Computed values

| Compound | Symmetry | Method | Result | experimental value |
|---|---|---|---|---|
| orthorhombic ZrNb2Sb | Cmcm, orthorhombic | r2SCAN | Sb quadrupolar coupling magnitude 21.9 MHz; highest-frequency Sb NQR line 6.39 MHz | - |
| hexagonal Y10In3As3 | P-62m, hexagonal | r2SCAN | As quadrupolar coupling magnitude 38.0 MHz; highest-frequency As NQR line 19.6 MHz | - |
| tetragonal GaHfS | P4/nmm, tetragonal | r2SCAN | Hf quadrupolar coupling magnitude 428 MHz; highest-frequency Hf NQR line 91.8 MHz; principal EFG component Vzz at the S site -2.63 ×10²¹ V/m²; S-site field-gradient asymmetry parameter 0.00; S quadrupolar coupling magnitude 4.42 MHz; highest-frequency S NQR line 2.21 MHz | - |
| cubic Ca4Al6O12S | I-43m, cubic | r2SCAN | Al quadrupolar coupling magnitude 2.62 MHz; highest-frequency Al NQR line 0.786 MHz; principal EFG component Vzz at the O site 2.39 ×10²¹ V/m²; O-site field-gradient asymmetry parameter 0.33; O quadrupolar coupling magnitude 1.48 MHz; highest-frequency O NQR line 0.434 MHz | - |
| tetragonal V2MoCo | P4/mmm, tetragonal | r2SCAN | Mo quadrupolar coupling magnitude 3.09 MHz; highest-frequency Mo NQR line 0.926 MHz; principal EFG component Vzz at the Co site 2.33 ×10²¹ V/m²; Co-site field-gradient asymmetry parameter 0.00; Co quadrupolar coupling magnitude 23.7 MHz; highest-frequency Co NQR line 5.08 MHz | - |
| tetragonal La2NiIr3Ge4 | P-4m2, tetragonal | r2SCAN | Ni quadrupolar coupling magnitude 17.1 MHz; highest-frequency Ni NQR line 8.55 MHz | - |
| tetragonal Zn2Ga9Al | P4/mmm, tetragonal | r2SCAN | Al quadrupolar coupling magnitude 3.98 MHz; highest-frequency Al NQR line 1.19 MHz | - |
| monoclinic KTi2SbO6 | C2/c, monoclinic | r2SCAN | Ti quadrupolar coupling magnitude 23.0 MHz; highest-frequency Ti NQR line 4.75 MHz; principal EFG component Vzz at the Sb site -34.0 ×10²¹ V/m²; Sb-site field-gradient asymmetry parameter 0.11; Sb quadrupolar coupling magnitude 447 MHz; highest-frequency Sb NQR line 134 MHz | - |
| orthorhombic BaPdAg2 | Cmcm, orthorhombic | r2SCAN | Pd quadrupolar coupling magnitude 166 MHz; highest-frequency Pd NQR line 49.4 MHz; principal EFG component Vzz at the Ag site 8.66 ×10²¹ V/m²; Ag-site field-gradient asymmetry parameter 0.10 | - |
| KAsF6 | R-3 | r2SCAN | As quadrupolar coupling magnitude 3.36 MHz; highest-frequency As NQR line 1.68 MHz; principal EFG component Vzz at the F site 19.6 ×10²¹ V/m²; F-site field-gradient asymmetry parameter 0.08 | quadrupole coupling = 2.87 MHz (for As, for ⁷⁵As, at 293 K, by nuclear magnetic resonance, on a powder) |
| tetragonal TiTaAl6 | P4/mmm, tetragonal | r2SCAN | Ta quadrupolar coupling magnitude 1620 MHz; highest-frequency Ta NQR line 347 MHz | - |
| Ni3Al15Ge4 | Im-3m | r2SCAN | Ge quadrupolar coupling magnitude 30.7 MHz; highest-frequency Ge NQR line 5.11 MHz | - |